DFT results

crystal, space group, case, theory, remark, heat of formation [eV per atom], measured
AuIn2PtSr, "P4/nmm, No. 129", -, r²SCAN, -, -0.72, -
Ac3O8PuRb3, "R-3m, No. 166", -, r²SCAN, -, -2.89, -
orthorhombic B3Ni4, -, -, RPBE, -, -0.26, "formation enthalpy -179.1 kJ/mol (orthorhombic, 298 K)"
Ca2Si, "P4/n, No. 85", -, r²SCAN+rVV10, -, -0.50, "Ca2Si (Pnma): formation enthalpy -168 kJ/mol, or -0.5804 eV/atom (powder, 298 K, Knudsen effusion mass spectrometry and microbalance)"
Ge6Lu4Ru7, "Im-3m, No. 229", -, r²SCAN, -, -0.65, -
Ba2NiP3, "P2_1/c, No. 14", -, r²SCAN, -, -1.01, -
Lu2SiAt2, R-3m, -, r²SCAN+rVV10, -, -1.07, -
Rb3Tl3SnO8, R-3m, -, r²SCAN, -, -1.28, -
BaGa2IrMg, "P4/mmm, No. 123", -, r²SCAN, -, -0.55, -
AgBiP2Se6, "R-3, No. 148", -, vdW-DF3-opt2, -, -0.15, -
AgBi2Te4, "P-1, No. 2", -, r²SCAN+rVV10, -, -0.18, -
C3In5N, "P6_3mc, No. 186", -, GGA-PBEsol, -, 0.78, -
CdCr4MnSe8, "F-43m, No. 216", -, r²SCAN, -, -0.87, -
Co2O5Sr2, "C2, No. 5", -, r²SCAN+U, -, -2.05, -
Ga6La3Sc4Y2, "F222, No. 22", -, r²SCAN, -, -0.56, -
GaNi6Ti, "P4/mmm, No. 123", -, r²SCAN, -, -0.38, -
Mo2NRe2, "R-3m, No. 166", -, vdW-DF-cx, -, -0.21, -
Bi2In2Mg, "Cm, No. 8", -, r²SCAN+rVV10, -, -0.04, -
CoNi6Pt, "Pmm2, No. 25", -, LDA, doubtful: it includes the strain energy of another functional's geometry, 0.01, -
HfTiGe, P-62m, -, rVV10, doubtful: it includes the strain energy of another functional's geometry, -0.61, -
Ti5CoRh4, P4/mmm, -, r²SCAN, -, -0.72, -
CuCdGaS3, Cm, P1 order with 57% unlike pairs, AM05, doubtful: it includes the strain energy of another functional's geometry, -0.54, -
B4Y, "P4/mbm, No. 127", -, GGA-PBEsol, -, -0.62, "formation enthalpy -261.7 kJ/mol (UB4 type, 298 K, reaction calorimetry with Pt)"
CuLi4Pu3S8, "R-3m, No. 166", -, r²SCAN, -, -1.57, -